| formula | space group | system | theory | volume [Å³ per atom] | lab value |
|---|---|---|---|---|---|
| RaYbAgSe3 | Cmcm | - | r2SCAN+rVV10 | 27.3 | - |
| Mg2Cd3S5 | I-4m2 | - | PET-OMat-S (machine-learned potential) | 24.9 | - |
| NaAc2US6 | R3 | - | r2SCAN+rVV10 | 27.0 | - |
| NbHfSTe3 | P3m1 | - | r2SCAN+rVV10 | 26.7 | - |
| EuAu | Cmcm | -1.6% biaxial strain in the (001) plane | r2SCAN | 26.6 | - |
| RbKPb2F6 | Amm2 | - | r2SCAN | 20.7 | - |
| W3MnIr4 | P2/m | - | r2SCAN | 14.6 | - |
| KAg2SbS3 | P-1 | - | HSE06 | 25.6 | volume = 24.70 Å³/atom (293 K, diffraction) |